Computed values

Task: estimate the r2SCAN+U result for NaMn2O4 (Imma) (remark: the magnetic order is undecided).
Answer: magnetic moment 1.00 μB/atom

When Ba2TiO4 (P21/c) is measured, the formation enthalpy is -2243 kJ/mol.
Task: estimate the GGA-PBEsol result for Ba2TiO4 (C2/m).
Answer: formation energy -3.08 eV/atom

Task: estimate the r2SCAN+rVV10 result for NbIBr3 (C2/m).
Answer: calculated band gap 0.05 eV

Q: What does GGA-PBEsol give for Pb2BiOF5 (Imm2)?
A: The formation energy is -2.13 eV/atom.

Q: What does r²SCAN give for Nb2W7In (P4/mmm) (no spin)?
A: The shear modulus is 95 GPa and the Young's modulus is 249 GPa.

Q: What does GGA-PBEsol give for Ru2Rh (P-3m1)?
A: The elastic Debye temperature is 559.2 K.

Task: estimate the r2SCAN+rVV10 result for CuBO2 (R-3m).
Answer: density 5.92 g/cm³, energy above competing phases 684 meV/atom and cohesive energy 5.21 eV/atom

Q: What does r²SCAN give for GdC3 (Immm)?
A: The volume is 12.0 Å³/atom.

Task: estimate the GGA-PBEsol result for B2 CoAl (Pm-3m).
Answer: electron-phonon coupling constant λ 0.063 and electrons' mean free path at 300 K 63.99 nm

Q: What does DFT-LDA give for GaAl2As3 (P3m1)?
A: The calculated widest gap near the Fermi level is 1.133 eV and the calculated gap between filled and empty levels is 1.133 eV.

Experimentally, Y2O2(O2) (P21/c) has a volume of 17.16 Å³/atom (diffraction).
Task: estimate the r2SCAN+rVV10 result for Y2O2(O2) (P-3m1).
Answer: volume 13.5 Å³/atom

Task: estimate the r²SCAN result for Rb2SnGeO3 (P2_13).
Answer: density 4.46 g/cm³ and cohesive energy 4.02 eV/atom

Q: What does PBE+D3(BJ) give for HfSnS4 (P-3m1) ((0001) plane strained biaxially by +2.4%, remaining dimensions unchanged)?
A: The lowest optical phonon at the zone centre (negative if imaginary) is 23.80 cm⁻¹ and the mean electronic relative permittivity is 7.945.

Experiment gives unstrained InP (F-43m) a volume of 25.03 Å³/atom (diffraction).
Q: What does GGA-PBEsol give for zinc-blende InP (+3% [001] uniaxial strain)?
A: The volume is 25.6 Å³/atom.

Q: What does a calculation of effective masses (r2SCAN on HSE06+D3's structure, without spin-orbit coupling) give for LaI3 (Cmcm)?
A: The mean hole mass is 0.63 mₑ, the density-of-states mass of the electrons is 1.12 mₑ, the electron mass in the lightest direction is 1.03 mₑ, the electron mass in the heaviest direction is 1.18 mₑ, the electrons' distance to the next band at their edge is 0.46 eV and the density-of-states mass of the holes is 0.82 mₑ.

In the lab, Mo (Im-3m) shows an electron–phonon coupling constant of 0.41 (bcc, by McMillan's formula, Coulomb pseudopotential taken as 0.13).
Task: estimate the GGA-PBEsol result for Mo (Im-3m) (remark: doubtful).
Answer: electron-phonon coupling constant λ 0.431